First-principles data

compound, symmetry, system, experiment, functional, result
orthorhombic Ge3O4, No. 55, "(100) surface, terminated by GeO over O, from the bulk band edges", -, HSE06, surface electron affinity χ 3.69 eV
cubic VCo3, No. 221, -, VCo3 (P6/mmm): volume 11.21 Å³/atom (diffraction), r2SCAN, mean atomic volume 10.8 Å³/atom